Calculated properties

GGA-PBEsol predicts that Co2ReGa (space group Fm-3m) has a min. optical phonon freq. at Γ (imag. as negative) of 167.2 cm-1.
r²SCAN predicts that CaRuSi (space group P4/nmm) has a shear modulus of 48 GPa and a Young's modulus (Y) of 118 GPa.
PBE+D3(BJ) predicts that a 2D slab of TiSnPtSe6 (space group Cm) (2-layer) has a cleavage energy Ecl of 0.53 J/m².
r2SCAN+rVV10 with independent particles and HSE06's gap predicts that W4P4Se5S6 (space group P3) has an electronic contribution to the relative permittivity at the independent-particle level of 8.26, a variation of the optical absorption onset with polarisation of 0.36 eV, a photovoltaic efficiency limit for an absorber thickness of 500 nm of 16.4 % and an α at λ = 589 nm of 0.00 per μm.
r²SCAN gives ZrTiS6 (space group Pm) an ε∞ of 8.23.
TPSS gives ScInAl2O6 (space group P-3m1) (at 3 GPa) a hole conductivity effective mass (directional harmonic mean) of 1.562 m_e.
r²SCAN gives LiGd2MoO6 (space group P-1) a formation enthalpy of -2.97 eV/atom.
r2SCAN+D4 gives Y2AlO3Cl3 (space group C2/m) a mass per unit volume of 3.69 g/cc and a ΔE vs. competing phases of 141 meV per atom.
GGA-PBEsol predicts that Mg3S2 (space group R32) (remark: doubtful: the cell is unstable against strain in DFT) has an elastic modulus C11 of 70.84 GPa, an elastic modulus C12 of 44.04 GPa, an elastic modulus C13 of 20.68 GPa, an elastic modulus C33 of 127.5 GPa and an elastic modulus C44 of -53.37 GPa.
r2SCAN+rVV10 gives RbCaI3 (space group R-3) a formation enthalpy of -1.77 eV/atom.
r2SCAN+U predicts that Li2Co3MnO8 (space group R-3m) has a mass per unit volume of 4.83 g/cc and a ΔE vs. competing phases of 7 meV per atom.
GGA-PBEsol predicts that CsCl (space group P63/mmc) has a calculated minimum vertical band gap of 4.570 eV. Measurements on CsCl (Pm-3m) find a band gap of 8.3 eV.
HSE predicts that Th3O4NF (space group P3m1) has a magnetic moment of 0.00 μB per atom.
r²SCAN gives Tl2Sb (space group I4/mmm) an average volume per atom of 31.0 Å³/atom.
r²SCAN gives alpha-Mg (biaxial ε∥ = +0.5%, (0001) plane) a min. optical phonon freq. at Γ (imag. as negative) of 134.6 cm-1, an ab-plane electron-phonon resistivity at room temperature of 4.432 μΩ cm, a phonon-induced electrical resistivity in the c direction at room temperature of 3.869 μΩ cm, an electron-phonon coupling constant λ of 0.235 and a mean free path of electrons at room temperature of 26.41 nm. In experiments on unstrained Mg (P63/mmc), the resistivity is 3.94 μΩ cm (single crystal, along c, 300 K) and the electron–phonon coupling constant is 0.28 (point-contact (transport-like) lambda, free-electron model, point-contact spectroscopy). In experiments on unstrained Mg (hexagonal, P63/mmc), the resistivity is 4.5 μΩ cm (single crystal, in the basal plane, 298 K).
r²SCAN gives TiTc2Al (space group Fm-3m) an average volume per atom of 14.3 Å³/atom.
GGA-PBEsol gives PdPt2Ni (space group Pmmm) (remark: doubtful: it includes the strain energy of another functional's geometry) a formation enthalpy of -0.01 eV/atom.
r²SCAN predicts that Tl2BaTe4 (space group P4/nbm) has a mass per unit volume of 6.38 g/cc, a ΔE vs. competing phases of 55 meV per atom, a cohesive energy of 2.90 eV/atom and a Fermi-level density of states of 0.01 per eV per atom.
r²SCAN gives Ca3In2P4 (space group Pnnm) a calculated Eg (direct) of 1.15 eV.
PBEsol+D3(BJ) gives a neutral vacancy on the Te sublattice (next to 3 Cd and 1 Hg) in CdHgTe2 (space group R3m) (cell size N_atoms = 32) a calculated largest spacing between adjacent energy levels near the Fermi level of 0.205 eV and a calculated HOMO-LUMO energy gap ΔEHL of 0.205 eV.
HSE predicts that Li8Sb2O8(O2) (space group P-1) has a calculated band-gap energy of 4.20 eV.
r²SCAN gives Li3ZnSbO5 (space group Cm) a mass per unit volume of 4.98 g/cc, a ΔE vs. competing phases of 78 meV per atom and a cohesive energy of 4.14 eV/atom.
PET-MAD-S 1.6 (machine-learned potential) predicts that Ti3CN2 (space group P-3m1) has an average volume per atom of 9.8 Å³/atom.
GGA-PBEsol gives YSc4AlN6 (space group Pm) ([001]–[010] shear strain: +3.6%) (remark: doubtful: the gap is so narrow that the bands may be crossed or inverted) a calculated minimum vertical band gap of 0.083 eV.